DFT results

La6Co13Bi (I4/mcm) | r²SCAN | mean atomic volume 19.2 Å³/atom
Ca2 P3 Pt1 Zn2 (P63/mmc) | r²SCAN | mean atomic volume 19.4 Å³/atom
Ca2RhIr3 (R-3m) | r²SCAN | mean atomic volume 17.7 Å³/atom
Co1 H6 Na3 (Pnma) | r²SCAN | mean atomic volume 10.5 Å³/atom
NaBa2AgBr6 (R3), at 2 GPa | SevenNet-0 (machine-learned potential) | mean atomic volume 31.8 Å³/atom
Ga3 Ge1 Ti4 Y4 (I4mm) | GGA-PBEsol | mean atomic volume 20.8 Å³/atom
V5Cr6Mn (Cmmm) | r²SCAN | mean atomic volume 12.8 Å³/atom
Ge3 La2 Mg3 Zn3 (P-62m) | r²SCAN | mean atomic volume 20.7 Å³/atom
F6 Nb1 Sr1 (R-3m) | r²SCAN | mean atomic volume 21.2 Å³/atom
Ce1 Mg1 (P4/mmm) | r²SCAN | mean atomic volume 30.0 Å³/atom [experimental value: Ce1 Mg1 (Pm-3m): volume 29.61 Å³/atom (diffraction)]
Na3TaSe2S2 (Fmm2) | r2SCAN+rVV10 | mean atomic volume 24.0 Å³/atom
C1 Co1 N2 (P63/mmc), (0001)-plane biaxial strain: -3% | PET-OMAD-S (machine-learned potential) | mean atomic volume 8.2 Å³/atom
Cr1 In1 O6 Sr3 (R-3c) | r2SCAN+U | mean atomic volume 13.8 Å³/atom
ordered HfSe1.25S0.75 (Pm), ordered, space group Pm, 33% unlike pairs | HSE06+D3 | mean atomic volume 24.8 Å³/atom
C1 Mg1 N2 (I-42d) | r2SCAN+rVV10 | mean atomic volume 13.5 Å³/atom
Cs1 O6 Pu1 U1 (Imma) | r2SCAN+U | mean atomic volume 19.3 Å³/atom
Sc6CoNi (Pmmm), +2.4% uniaxial strain along [010] | PET-OMat-S (machine-learned potential) | mean atomic volume 20.5 Å³/atom
Ag1 F5 Pt1 (C2/c) | r²SCAN | mean atomic volume 15.7 Å³/atom
Cu2ZnSiSe3S (Cm) | r²SCAN | mean atomic volume 20.2 Å³/atom
Br2 Ca3 Cl6 Mg1 (C2/m) | r2SCAN+rVV10 | mean atomic volume 27.1 Å³/atom
ZnBe4Te5 (I-4) | r2SCAN+rVV10 | mean atomic volume 23.4 Å³/atom
Hf4AgIn3 (I4/mmm), +2% biaxial strain in the (100) plane | GGA-PBEsol | mean atomic volume 20.5 Å³/atom
Pb1 S4 Ta2 (R32) | r2SCAN+rVV10 | mean atomic volume 20.9 Å³/atom
ordered Hf0.5Ti1.5CN (I4/mmm) | r2SCAN+D3(BJ) | mean atomic volume 10.3 Å³/atom
Pt2 Si4 Ti3 (P3m1) | r²SCAN | mean atomic volume 16.6 Å³/atom
CsNpVBr6 (P312) | r2SCAN+U | mean atomic volume 40.9 Å³/atom
Cr1 O4 Os1 (I41md) | r2SCAN+U | mean atomic volume 10.4 Å³/atom
Cd1 Cr1 F6 K1 (P-31c) | r2SCAN+U | mean atomic volume 16.4 Å³/atom
Ag5 Al1 Y6 (Cmmm) | r²SCAN | mean atomic volume 23.9 Å³/atom
Ag1 H4 N1 S4 W1 (I-4) | vdW-DF2 | mean atomic volume 18.6 Å³/atom
Cu2 Pd5 Sc1 (Pbam) | r²SCAN | mean atomic volume 14.6 Å³/atom
Pd8 Se1 Zn2 (Immm) | r²SCAN | mean atomic volume 15.3 Å³/atom